PET-OMAD-S (machine-learned potential) run on HfNi2Si2 (I4/mmm) finished: lowest optical phonon at the zone centre (negative if imaginary) = 141.8 cm⁻¹, mean linear thermal expansion coefficient at 300 K = 10.63 10⁻⁶/K, mean Grüneisen parameter at 300 K = 2.045, heat capacity at constant pressure at 300 K = 111.10 J/(mol K), entropy at 298.15 K = 134.30 J/(mol K)
PBEsol+DMFT run on NbSb (P213) finished: electronic heat capacity coefficient γ = 4.464 mJ/(mol K²)
a learned potential, harmonic, on a structure that the potential relaxed and DFT didn't run on InCa4LiAs4 (P21) finished: ratio of the lowest phonon gap's upper edge to its lower (1 if there is no gap) by a learned potential = 1.06, zero-point energy by a learned potential = 31.6 meV per atom, vibrational entropy at 298 K by a learned potential = 337 J/(mol K)
r2SCAN+rVV10 run on Sn2Cd2Sb3P (C2) finished: isochoric heat capacity (50 K) = 87.2 J/(mol K), isochoric heat capacity (100 K) = 144.0 J/(mol K), isochoric heat capacity (200 K) = 180.8 J/(mol K), isochoric heat capacity (298 K) = 190.4 J/(mol K), isochoric heat capacity (600 K) = 197.6 J/(mol K), isochoric heat capacity (1000 K) = 198.4 J/(mol K)
r2SCAN+rVV10 run on amorphous Si–B–O–N (29.6 at.% Si, 9.4 at.% B, 36.6 at.% O and 24.4 at.% N) (remark: a learned potential made the glass) finished: vibrational entropy at 300 K = 1.41 k_B per atom, zero-point energy = 114 meV/atom
PBEsol+DMFT run on HfNi7 (P-6m2), +1.2% shear strain between [1-100] and [0001] finished: electronic heat capacity coefficient γ = 60.632 mJ/(mol K²)
r2SCAN+rVV10 run on In3TmSm2Te6 (C2/m) (remark: 4f levels left out) finished: energy above hull = 30 meV/atom, states at Fermi level = 0.019 per eV per atom, unenhanced Sommerfeld coefficient = 0.6 mJ/(mol K²), density = 6.51 g/cm³, formation energy with spin-orbit coupling = -1.122 eV/atom
r2SCAN, harmonic, at constant volume run on Sr4Ti3O10 (I4/mmm) finished: harmonic heat capacity at 298 K by r2SCAN = 343 J/(mol K)
r2SCAN, harmonic run on Ga2Dy (P6/mmm), element: Ga finished: ratio of the lowest phonon gap's upper edge to its lower (1 if there is no gap) by r2SCAN = 1, zero-point energy by r2SCAN = 25.6 meV per atom, vibrational entropy at 298 K by r2SCAN = 117.6 J/(mol K), mean frequency of Ga's vibrations by r2SCAN = 160 cm⁻¹, mean force constant of Ga by r2SCAN = 132 N/m, root-mean-square displacement of Ga along one axis at 0 K by r2SCAN = 0.0455 Å
PBEsol run on InIrTiMg (F-43m) finished: lowest optical phonon at the zone centre (negative if imaginary) = 142.2 cm⁻¹, mean linear thermal expansion coefficient at 300 K = 10.94 10⁻⁶/K, mean Grüneisen parameter at 300 K = 2.072, heat capacity at constant pressure at 300 K = 94.00 J/(mol K), entropy at 298.15 K = 128.60 J/(mol K), birefringence (extraordinary less ordinary index) = 0.000
r2SCAN, harmonic, at constant volume run on Y3ScP4 (R-3m) finished: harmonic heat capacity at 298 K by r2SCAN = 181.6 J/(mol K)
r2SCAN run on A15 Mo3Si (Pm-3n) finished: specific heat at 300 K = 0.290 J/(g K), electrons part of heat capacity = 1.2 J/(mol K)
r2SCAN run on TaCa3N3 (Cmcm) finished: vibrational entropy (50 K) = 10.5 J/(mol K), vibrational entropy (100 K) = 42.0 J/(mol K), vibrational entropy (200 K) = 110.6 J/(mol K), vibrational entropy (298 K) = 163.8 J/(mol K), vibrational entropy (600 K) = 273.0 J/(mol K), vibrational entropy (1000 K) = 359.1 J/(mol K)
r2SCAN+rVV10, harmonic run on Ni2TaSe2 (Pnma) finished: ratio of the lowest phonon gap's upper edge to its lower (1 if there is no gap) by r2SCAN = 1.04, zero-point energy by r2SCAN = 31.9 meV per atom, vibrational entropy at 298 K by r2SCAN = 164.5 J/(mol K)
r2SCAN run on Sn4CuCo (C2/c) finished: energy above hull = 137 meV/atom, cohesive energy = 3.47 eV/atom, states at Fermi level = 0.37 per eV per atom, unenhanced Sommerfeld coefficient = 5.28 mJ/(mol K²), density = 7.74 g/cm³, formation energy with spin-orbit coupling = 0.140 eV/atom
r2SCAN run on copper metaborate CuB2O4 finished: isochoric heat capacity (50 K) = 6.3 J/(mol K), isochoric heat capacity (100 K) = 24.5 J/(mol K), isochoric heat capacity (200 K) = 60.9 J/(mol K), isochoric heat capacity (298 K) = 91.7 J/(mol K), isochoric heat capacity (600 K) = 141.4 J/(mol K), isochoric heat capacity (1000 K) = 161.0 J/(mol K)
PBEsol+DMFT run on NiSi (Pmmn), shear strain of +3.38% between the [001] and [010] directions finished: electronic heat capacity coefficient γ = 1.368 mJ/(mol K²); vs lab value: unstrained NiSi (Pnma): Sommerfeld coefficient = 1.73 mJ/(mol K²)
r2SCAN run on Ga4Cu3RuY2 (P-4m2) finished: energy above hull = 15 meV/atom, cohesive energy = 4.25 eV/atom, states at Fermi level = 0.38 per eV per atom, unenhanced Sommerfeld coefficient = 8.9 mJ/(mol K²), density = 7.35 g/cm³
r2SCAN run on Ga2Ru2LaC (P4/mmm) finished: energy above hull = 0.0 meV/atom, cohesive energy = 5.45 eV/atom, states at Fermi level = 0.63 per eV per atom, unenhanced Sommerfeld coefficient = 8.94 mJ/(mol K²), density = 8.48 g/cm³
r2SCAN run on Ti4C3As (P63/mmc) finished: energy above hull = 2 meV/atom, cohesive energy = 6.56 eV/atom, states at Fermi level = 0.46 per eV per atom, unenhanced Sommerfeld coefficient = 8.72 mJ/(mol K²), density = 5.38 g/cm³
r2SCAN+rVV10 run on Bi3InSn2Se8 (C2/m) finished: vibrational entropy (50 K) = 125 J/(mol K), vibrational entropy (100 K) = 287 J/(mol K), vibrational entropy (200 K) = 503 J/(mol K), vibrational entropy (298 K) = 637 J/(mol K), vibrational entropy (600 K) = 878 J/(mol K), vibrational entropy (1000 K) = 1056 J/(mol K)
PBEsol+DMFT run on Ru2Si (Fm-3m), at 8 GPa finished: electronic heat capacity coefficient γ = 8.928 mJ/(mol K²)
r2SCAN run on Pt3Ni2Mn3 (Immm) finished: energy above hull = 74 meV/atom, cohesive energy = 5.00 eV/atom, states at Fermi level = 0.35 per eV per atom, unenhanced Sommerfeld coefficient = 6.56 mJ/(mol K²), density = 13.22 g/cm³, formation energy with spin-orbit coupling = -0.483 eV/atom
harmonic phonons in HSE06 (as a correction to r2SCAN's) run on MgSn2O5 (Cmcm) finished: vibrational entropy at 298 K by HSE06 = 143.2 J/(mol K), harmonic heat capacity at 298 K by HSE06 = 148.8 J/(mol K), ratio of the lowest phonon gap's upper edge to its lower (1 if there is no gap) by HSE06 = 1, highest phonon at Γ without the LO shift by HSE06 = 763 cm⁻¹, most imaginary phonon (negative, or 0 if there is none) by HSE06 = 0 cm⁻¹, lowest optical phonon at Γ (negative if imaginary) by HSE06 = 87 cm⁻¹